DFT results

We ran r2SCAN meta-GGA on SrRuO3 in Cmcm and found that its shear modulus G is 93.0 GPa, its E-modulus is 236 GPa, its ν is 0.27, its density ρ is 6.47 g/cm³, its bulk modulus B is 164 GPa and its elastic anisotropy (universal index) is 0.43. Experiment gives SrRuO3 (Pnma) a shear modulus of 60.1 GPa (sound velocities), a Young's modulus of 161 GPa (sound velocities) and a Poisson's ratio of 0.343 (polycrystal, 97% dense, ultrasonic pulse-echo). Experiment gives SrRuO3 (orthorhombic perovskite, Pnma) a density of 6518 kg/m³ and a bulk modulus of 192 GPa (powder, 300 K, high-pressure XRD equation of state).